DFT results

r2SCAN+U predicts that V3O5F (space group P-1) has a volume of 10.3 Å³ per atom.
PET-OMAD-S (machine-learned potential) predicts that Au2Pt3 (space group P-3m1, #164) (+3% biaxial strain in the (11-20) plane) has a volume of 16.3 Å³ per atom.
r2SCANh gives SnHgCu2TeSe3 (space group Cm, #8) a volume of 25.9 Å³ per atom.
r²SCAN gives Ca2Sr2Sb2S (space group I4/mmm, #139) a volume of 33.1 Å³ per atom.
r2SCAN+rVV10 predicts that AuBa3P (space group P2_1/m, #11) has a volume of 43.6 Å³ per atom.
r²SCAN gives AuPtPd6 (space group C2/m, #12) a volume of 15.3 Å³ per atom.
r²SCAN predicts that CaFe2SiP (space group I4mm) has a volume of 15.4 Å³ per atom.
r²SCAN predicts that Cd2BiNaF8 (space group I4/mmm, #139) has a volume of 13.5 Å³ per atom.
r²SCAN gives Zn2Co3Mg (space group C2/m, #12) a volume of 13.4 Å³ per atom.
Experiment gives Ta2Tl4S11 (P-1) a volume of 25.74 Å³/atom (diffraction). r2SCAN+D3 gives Ta2Tl4S11 (space group P-1, #2) a volume of 25.6 Å³ per atom.
In experiments on V4KO8 (I4/m), the volume is 11.13 Å³/atom (diffraction). r²SCAN gives hollandite-type V4KO8 a volume of 11.1 Å³ per atom.
As measured, Zr0.5Ti0.5Se2 (P2/m) has a volume of 23.13 Å³/atom (diffraction). r2SCAN+rVV10 gives ordered Zr0.5Ti0.5Se2 (space group C2/m, #12) a volume of 23.9 Å³ per atom.
PET-MAD-S 1.6 (machine-learned potential) predicts that ZnCa4Se5 (space group R-3m, #166) has a volume of 24.6 Å³ per atom.
r²SCAN gives TaZr4Sc3N8 (space group R-3m, #166) a volume of 11.5 Å³ per atom.
r²SCAN predicts that a random alloy of Ge0.111Sn0.889 (space group Fd-3m) has a volume of 33.8 Å³ per atom.
PET-OMat-S (machine-learned potential) predicts that SnInCu6 (space group P-6m2, #187) (+0.75% biaxial strain in the (0001) plane) has a volume of 14.5 Å³ per atom.